Computed values

Within DFT (LDA), CoMn2Ge (F-43m, #216) (shear strain of +1.5% between the [110] and [001] directions) (remark: doubtful) is found to have a DOS near EF (about ±0.2 eV) of 1.034 states/eV per atom, a Fermi-surface average of vF of 1.141 10⁵ m/s, an electron spin polarization in an energy window around EF of 75.90 % and a largest single-site spin moment (m_max) of 2.919 μB.
Ga2CuInO4 (C2/m, #12) was studied in hybrid DFT (HSE06), where its DOS near EF (about ±0.4 eV) equals 0.052 states/eV per atom.
Within HSE06+SOC, p-type carriers in RhLaCa3O6 (R-3c, #167) is found to have a Seebeck coefficient (1e+18 cm⁻³ doping, 900 K) of 802 μV K⁻¹, a Seebeck coefficient (1e+19 cm⁻³ doping, 900 K) of 604 μV K⁻¹, a Seebeck coefficient (1e+20 cm⁻³ doping, 900 K) of 405 μV K⁻¹ and a Seebeck coefficient (1e+21 cm⁻³ doping, 900 K) of 206 μV K⁻¹.
TlBa3Br (P21/m, #11) was studied in r2SCAN+rVV10, where its total ms (with SOC) equals 0.50 μB per formula unit.
Within r2SCAN+rVV10, MoSe2(0001)/InPO4(001) is found to have a minimum atom–atom distance between film and substrate of 2.77 Å.
a-(TiO2)0.795(La2O3)0.205 was studied in r2SCAN+rVV10 (remark: a learned potential made the glass), where its volumetric mass density equals 4.901 g/cm^3, its modulus of elasticity in tension equals 103.911 GPa, its ⟨CN_cation⟩ equals 6.351, its mean bond length equals 2.184 Å and its formation energy per atom equals -3.525 eV atom⁻¹.
Within r2SCAN and HSE06, Bi2CuO4 (I4cm) is found to have a static εr of 12.3. In the lab, Bi2CuO4 (P4/ncc) shows a static permittivity of 30 (single crystal, along c, parallel-plate capacitance).
Within hybrid DFT (HSE06), ZrBi3K3S8 (R-3m, #166) is found to have a calculated minimum direct energy gap of 2.83 eV, a calculated band-gap energy (incl. SOC) of 1.92 eV and a calculated direct gap Eg,dir with spin-orbit coupling included of 2.27 eV.
Within DFT (r2SCAN), Sr2AlO4 (I4/mmm) is found to have a T_Curie of 212 K, a T_ord (mean field) of 309 K, a Weiss constant θ of 307 K and a spin-wave bandwidth of 1100 meV.
Within DFT (r2SCAN), PdNiY2 (Pmc21, #26) is found to have a stiffness matrix element C44 of 28.5 GPa, a stiffness matrix element C55 of 31.0 GPa and a stiffness matrix element C66 of 37.7 GPa.
Within HSE03, the (010) surface of Ba3Zn2P4 (C2/m) (8.6 Å film) is found to have a calculated band-gap energy of 0.48 eV.
Within r2SCAN+SOC, K4BeP2 (R-3m) is found to have an undoped a-axis Seebeck coefficient at 900 K of -758 μV K⁻¹ and an intrinsic Scc(900 K) of -872 μV K⁻¹.
Ho2Ba3P4S16 (Pbcn, #60) was studied in PBE0, where its E_f equals -1.34 eV atom⁻¹.
Pt2CoHf (P4/mmm, #123) was studied in DFT (r2SCAN), where its magnitude of ms(Co) with SOC equals 1.59 μB.
Zn on AlGaSb2(110) was studied in DFT (r2SCAN), where its interface energy equals 0.68 J/m^2.
Sr4SbAs2 (I-42d, #122) was studied in r2SCAN+rVV10, where its Sr 4d contribution to N(EF) in states per eV per Sr atom equals 0.32, its Sb 5s contribution to N(EF) in states per eV per Sb atom equals 0.010, its Sb 5p contribution to N(EF) in states per eV per Sb atom equals 1.76, its As 4s contribution to N(EF) in states per eV per As atom equals 0.007 and its As 4p contribution to N(EF) in states per eV per As atom equals 1.34.
Within DFT (r2SCAN), MgCN2 (magnesium cyanamide) (R-3m, #166) is found to have a dω/dP of the highest-frequency phonon of 7.8 cm-1/GPa, a Grueneisen coefficient of the highest-lying vibrational mode of 0.35, a lowest Grüneisen parameter among modes from 50 cm-1 upward of -0.03 and an incompressibility of 96 GPa.
WV2P3 (Pmc21, #26) was studied in DFT (r2SCAN), where its V 3d contribution to N(EF) in states per eV per V atom equals 0.81, its W 5d contribution to N(EF) in states per eV per W atom equals 0.52 and its P 3p contribution to N(EF) in states per eV per P atom equals 0.094.
The La 3d level in cubic lanthanum(III) oxide (reference: fcc lanthanum, in space group 225) was studied in DFT (r2SCAN), where its ΔBE (initial-state contribution) equals -3.92 eV.
Within DFT (r2SCAN), In4Ag2Ba (Cmmm, #65) is found to have an unscreened Drude plasma energy of 5.63 eV, a minimum principal-axis bare plasma energy ħω_p,min of 3.64 eV, a lowest plasmon energy of 9.64 eV, a quasi-static Q_LSPR (−ε1/ε2) at 633 nm of 0.78, a solar absorptance αs (opaque) of 27 % and a visible light transmittance of a 10 nm film of 20 %.
MgSmCsCl6 (P312, #149) was studied in r2SCAN+rVV10 (remark: 4f levels left out), where its distance to the convex hull equals 65 meV/atom and its ρ_calc equals 2.85 g/cm^3.
Ga3InSb2As2 (R3m, #160) was studied in DFT-PBEsol, where its cell volume per atom equals 27.0 Å³/atom.
the Mg2Ge3O8(210) surface (P4332, #212) was studied in DFT (r2SCAN), where its surface energy σ equals 1.33 J/m^2.
RhAgNa2Cl6 (R3, #146) was studied in r2SCAN+D3(BJ), where its calculated direct band gap equals 2.116 eV.
Within r2SCAN+U, V5Ti3MgO16 (P1, #1) is found to have a 300 K effective density of valence-band states NV of 9.7e+20 cm^-3, a separation of the two highest valence bands in the VBM spin channel of 0.05 eV and an absolute energy difference between the majority- and minority-spin VBMs of 2.08 eV.
Within the study of doping limits (r2SCAN, against HSE06's band edges), Zn2Rb2O3 (C2/m, #12) is found to have an n-type doping limit below the CBM of -0.33 eV.
WTaCa2N5 (Cmc21, #36) (temperature: 600 K) was studied in DFT (r2SCAN), where its median phonon mean free path for heat conduction equals 4.3 nm, its v_median of heat-carrying phonons equals 2.4 km/s and its median lifetime of heat-carrying phonons equals 1.9 ps.
Within PET-OMat-S (machine-learned potential), PtMnLaGe2 (I-4m2, #119) (-3% (001) biaxial strain) is found to have a cell volume per atom of 18.7 Å³/atom.
NaNpPd2P2 (P-3m1) was studied in DFT (r2SCAN), where its Np 6d contribution to N(EF) in states per eV per Np atom equals 0.21, its Np 5f contribution to N(EF) in states per eV per Np atom equals 0.71, its Pd 4d contribution to N(EF) in states per eV per Pd atom equals 0.25 and its P 3p contribution to N(EF) in states per eV per P atom equals 0.37.
H in an interstitial position (H(i)) in NbMg2N3 (C2/c, #15) was studied in r2SCAN with HSE06 band edges, where its E(+/-) - E_VBM equals 1.94 eV and its E_CBM - E(+/-) equals 0.37 eV.
Within DFT (r2SCAN), ordered Hf0.75Zr0.25O2 (P1, #1) is found to have a cell volume per atom of 11.6 Å³/atom.
Within r2SCAN+rVV10, Sc2Ac3AsS6 (Cmc21, #36) is found to have a calculated band-gap energy of 1.21 eV.